First-principles data

crystal	space group	system	method	remark	result	measured
Br10CsP2Rb3	Pmm2, No. 25	-	DD-PBE0+SOC	-	computed min. direct gap 4.502 eV	-
Hg5PbS6	P3m1, No. 156	cell parameters taken from PbCd5S6	HSE06	-	computed min. direct gap 0.826 eV	-
AlIn3P4	I-42m, No. 121	-2.4% biaxial strain parallel to (100), zero out-of-plane strain	HSE06	-	computed min. direct gap 2.263 eV	AlIn3P4 (alloy, P63mc): band gap = 2.05 eV (nanostructure, 300 K, cathodoluminescence)
AlBN2	Pm	+2% uniaxial strain along [100]	rev-vdW-DF2	-	computed min. direct gap 2.885 eV	-
BiAlPAs	Cm	-	HSE06	-	computed min. direct gap 1.105 eV	-
AsRhTi	F-43m, No. 216	+1% uniaxial strain parallel to [111]	PBEsol	-	computed min. direct gap 1.698 eV	-
AlB5N6	P3m1, No. 156	-	vdW-DF2	-	computed min. direct gap 5.264 eV	-
PbTe2Zn	R3m, No. 160	+2% biaxial strain parallel to (0001), zero out-of-plane strain	GW (G0W0 from r2SCAN)	-	computed min. direct gap 1.371 eV	-
B-divanadium pentoxide	-	strained +4.5% in shear between [001] and [010]	evGW0@PBEsol	-	computed min. direct gap 3.351 eV	unstrained V2O5 (Pmmn): smallest direct gap = 2.3 eV (powder, diffuse reflectance)
SiSn	Imm2, No. 44	-1.5% uniaxial strain parallel to [001]	HSE06	-	computed min. direct gap 0.534 eV	-
C12H10Cl2HgN2O4	P-1	-4.5% biaxial strain in the (001) plane	LDA	-	computed min. direct gap 2.142 eV	-
OSZr	Pnma, No. 62	-	HISS	-	computed min. direct gap 3.631 eV; hole effective mass (harmonic mean over directions) 0.752 m0	-
Cd4HgTe6Zn	P3m1, No. 156	-	HSE06	-	computed min. direct gap 1.069 eV	-
Ba2La2O5	P21/c, No. 14	biaxial ε_∥ = -0.75%, (001) plane	PBE0	doubtful: the step to a band edge, which was taken from another method's bands, may not hold here	computed min. direct gap 6.066 eV	-
Li2O4PTl	I-42m, No. 121	-0.5% uniaxial strain parallel to [100]	DSH	-	computed min. direct gap 5.777 eV	-
AgAuBa4O6	Cmcm, No. 63	at p = 20 GPa	HSE06	-	computed min. direct gap 2.848 eV	-
SSn6Te5	P-3m1, No. 164	cell parameters taken from Pb6STe5	HSE06	-	computed min. direct gap 0.403 eV	-
CdMgS5Zn3	R3m, No. 160	-	BEEF-vdW	-	computed min. direct gap 1.758 eV	-
KLi3TiS4	P-43m	-	HSE06	-	computed min. direct gap 4.201 eV	-
LaRbSSe	R3m, No. 160	cell parameters taken from CsLaSSe	r2SCAN+SOC	-	computed min. direct gap 3.004 eV	-
Cu2GaInS4	I-4, No. 82	+1.5% uniaxial strain parallel to [110]	DD-RSH-CAM	-	computed min. direct gap 2.220 eV	-
Ag3Bi4La3	I-43d, No. 220	-	HSE06	-	computed min. direct gap 0.987 eV	-
Al4GaN5	I-4, No. 82	-	evGW0@r2SCAN	-	computed min. direct gap 5.260 eV	-
sodium sulfhydrate (NaHS)	P21/m, No. 11	-	evGW0@r2SCAN	-	computed min. direct gap 6.030 eV	-
BaCu2Se2	Pnma, No. 62	biaxial ε_∥ = +1.5%, (001) plane	GW (G0W0 from r2SCAN)	-	computed min. direct gap 1.167 eV; median energy of optical transitions 4.510 eV	unstrained BaCu2Se2 (Pnma): band gap = 1.63 eV (diffuse reflectance)
Cu2Lu2S3Se3Sr2	Cm, No. 8	+3% uniaxial strain parallel to [010]	HSE06	-	computed min. direct gap 2.386 eV	-
PbTe4Zn3	R3m, No. 160	cell parameters taken from HgZn3Te4	r2SCAN	-	computed min. direct gap 1.122 eV	-
PbZrO3	P21/m	-	HSE06	-	computed min. direct gap 4.140 eV	-
Ag2Ga2TeSe3	C2	-	GW (G0W0 from r2SCAN)	-	computed min. direct gap 1.351 eV	-
carbonyl sulphide (COS)	R3m, No. 160	-	DSH	-	computed min. direct gap 8.817 eV	-
Rb2AgRhH6	P-3m1	-4.5% biaxial strain in the (0001) plane, other dimensions held	optB88-vdW	-	computed min. direct gap 2.626 eV	-
BaFScSe2	P4/mmm, No. 123	-	PBEsol	-	computed min. direct gap 1.113 eV	-